First-principles data

Formula & Symmetry & Theory & Result & observed \\
\hline
YCoP & P6_3/mmc, #194 & r2SCAN & shear modulus G 64.8 GPa; modulus of elasticity in tension 167 GPa; Poisson ratio 0.29; D_calc 5.87 g/cc; bulk modulus (K) 127 GPa; universal anisotropy factor AU 0.14 & - \\
L12 FePd3 & - & r2SCAN & shear modulus G 73 GPa; modulus of elasticity in tension 195 GPa & - \\
Pt9Sn2Ge & P4/mmm & r2SCAN & shear modulus G 57.4 GPa; modulus of elasticity in tension 159 GPa; Poisson ratio 0.38; D_calc 17.9 g/cc; bulk modulus (K) 224 GPa; universal anisotropy factor AU 0.33 & - \\
A15 trichromium silicide & - & r2SCAN & shear modulus G 160 GPa; modulus of elasticity in tension 353 GPa & shear modulus = 137 GPa, Young's modulus = 351 GPa \\
Ba3Nb2O7 & I4/mmm & r2SCAN & shear modulus G 69.6 GPa; modulus of elasticity in tension 179 GPa; Poisson ratio 0.29; D_calc 6.50 g/cc; bulk modulus (K) 141 GPa; universal anisotropy factor AU 0.36 & - \\
TlNi3O6 & C2/m, #12 & r2SCAN & shear modulus G 53 GPa; modulus of elasticity in tension 139 GPa & - \\
Ca8RhZn2 & C2/m, #12 & r2SCAN & shear modulus G 9.8 GPa; modulus of elasticity in tension 26.1 GPa; Poisson ratio 0.33; D_calc 2.75 g/cc; bulk modulus (K) 25.6 GPa; universal anisotropy factor AU 0.71 & - \\
Rh7In & Fm-3m, #225 & r2SCAN & shear modulus G 126 GPa; modulus of elasticity in tension 324 GPa; Poisson ratio 0.28; D_calc 12.1 g/cc; bulk modulus (K) 248 GPa; universal anisotropy factor AU 0.47 & - \\
Ca2Pt4SnSi3 & P-4m2, #115 & r2SCAN & shear modulus G 35.3 GPa; modulus of elasticity in tension 97.2 GPa; Poisson ratio 0.38; D_calc 9.55 g/cc; bulk modulus (K) 128 GPa; universal anisotropy factor AU 1.2 & - \\
CaF2 & P42/mnm & r2SCAN & shear modulus G 23.0 GPa; modulus of elasticity in tension 62.3 GPa; Poisson ratio 0.35; D_calc 2.73 g/cc; bulk modulus (K) 69.8 GPa; universal anisotropy factor AU 6.3 & CaF2 (Fm-3m): Young's modulus = 110 GPa; CaF2 (cubic, Fm-3m): density = 3.18 g/cm³ (293 K), bulk modulus = 82.7 GPa (single crystal); CaF2 (fluorite, Fm-3m): shear modulus = 41.8 GPa (isotropic polycrystalline average), Poisson's ratio = 0.28 \\
C4H12CoO9 & Cc, #9 & r2SCAN+U+rVV10 & shear modulus G 13.5 GPa; modulus of elasticity in tension 34.4 GPa; Poisson ratio 0.27; D_calc 2.02 g/cc; bulk modulus (K) 24.6 GPa; universal anisotropy factor AU 0.88 & - \\
Y2MgAg & P4/mmm, #123 & r2SCAN & shear modulus G 31.5 GPa; modulus of elasticity in tension 79.5 GPa; Poisson ratio 0.26; D_calc 5.06 g/cc; bulk modulus (K) 55.5 GPa; universal anisotropy factor AU 0.72 & - \\
Pt2InSe3 & P-3m1 & r2SCAN+rVV10 & shear modulus G 31 GPa; modulus of elasticity in tension 80 GPa & - \\
Sc15HfW16N48 & P1 & r2SCAN & shear modulus G 70 GPa; modulus of elasticity in tension 187 GPa & - \\
rhombohedral graphite (C) & R-3m & r2SCAN+rVV10 & shear modulus G 121 GPa; modulus of elasticity in tension 292 GPa; Poisson ratio 0.20; D_calc 2.28 g/cc; bulk modulus (K) 37.7 GPa; universal anisotropy factor AU 103 & C (diamond, Fd-3m): shear modulus = 530.6 GPa (300 K), Young's modulus = 1000 GPa (298 K), Poisson's ratio = 0.069 (polycrystal, CVD), bulk modulus = 420 GPa (single crystal); C (lonsdaleite, P63/mmc): density = 3.51 g/cm³ \\
BeZr2O5 & P21/c & r2SCAN & shear modulus G 70 GPa; modulus of elasticity in tension 182 GPa & - \\
Sr3Ta2O7 & I4/mmm & r2SCAN & shear modulus G 77.2 GPa; modulus of elasticity in tension 200 GPa; Poisson ratio 0.30; D_calc 7.31 g/cc; bulk modulus (K) 164 GPa; universal anisotropy factor AU 0.77 & - \\
CuPN2 & I-42d, #122 & r2SCAN & shear modulus G 108 GPa; modulus of elasticity in tension 279 GPa & - \\
Ti4WC4 & I4/m, #87 & PBEsol & shear modulus G 156 GPa; modulus of elasticity in tension 386 GPa & - \\
BaRhZn2 & R3m & r2SCAN & shear modulus G 18.6 GPa; modulus of elasticity in tension 50.4 GPa; Poisson ratio 0.35; D_calc 6.52 g/cc; bulk modulus (K) 55.2 GPa; universal anisotropy factor AU 1.5 & - \\
MnFe3NiAl3 & R-3m, #166 & r2SCAN & shear modulus G 84 GPa; modulus of elasticity in tension 206 GPa & - \\
Mo2Zn & P-3m1, #164 & r2SCAN & shear modulus G 74.4 GPa; modulus of elasticity in tension 200 GPa; Poisson ratio 0.34; D_calc 9.43 g/cc; bulk modulus (K) 213 GPa; universal anisotropy factor AU 2.3 & - \\
Ni6AlSi & P4/mmm, #123 & r2SCAN & shear modulus G 113 GPa; modulus of elasticity in tension 290 GPa & - \\
MnW2Se2S4 & Pc, #7 & r2SCAN+rVV10 & shear modulus G 33.3 GPa; modulus of elasticity in tension 82.0 GPa; Poisson ratio 0.23; D_calc 6.96 g/cc; bulk modulus (K) 36.9 GPa; universal anisotropy factor AU 5.7 & - \\
DyCl3 & C2/m & r2SCAN+rVV10 & shear modulus G 6 GPa; modulus of elasticity in tension 16 GPa & - \\
La6YMg5 & Cmmm & r2SCAN & shear modulus G 18.2 GPa; modulus of elasticity in tension 46.3 GPa; Poisson ratio 0.27; D_calc 4.49 g/cc; bulk modulus (K) 33.4 GPa; universal anisotropy factor AU 3.0 & - \\
DyRuSi2 & Immm, #71 & r2SCAN & shear modulus G 53 GPa; modulus of elasticity in tension 142 GPa & - \\
Ba2Rh2Cu & Immm, #71 & r2SCAN & shear modulus G 14.9 GPa; modulus of elasticity in tension 40.7 GPa; Poisson ratio 0.37; D_calc 7.58 g/cc; bulk modulus (K) 51.2 GPa; universal anisotropy factor AU 2.0 & - \\
CuNbO3F & P-1, #2 & r2SCAN+rVV10 & shear modulus G 53 GPa; modulus of elasticity in tension 138 GPa & - \\
La2Y4Sn3O2 & I4/mmm & r2SCAN & shear modulus G 43.8 GPa; modulus of elasticity in tension 110 GPa; Poisson ratio 0.25; D_calc 5.99 g/cc; bulk modulus (K) 74.0 GPa; universal anisotropy factor AU 0.39 & - \\
SrCr5Se8 & Cm, #8 & r2SCAN & shear modulus G 29.2 GPa; modulus of elasticity in tension 74.5 GPa; Poisson ratio 0.28; D_calc 5.35 g/cc; bulk modulus (K) 53.3 GPa; universal anisotropy factor AU 0.39 & - \\
La2BiInO7 & Imma, #74 & r2SCAN & shear modulus G 71.6 GPa; modulus of elasticity in tension 185 GPa; Poisson ratio 0.30; D_calc 7.28 g/cc; bulk modulus (K) 151 GPa; universal anisotropy factor AU 0.01 & - \\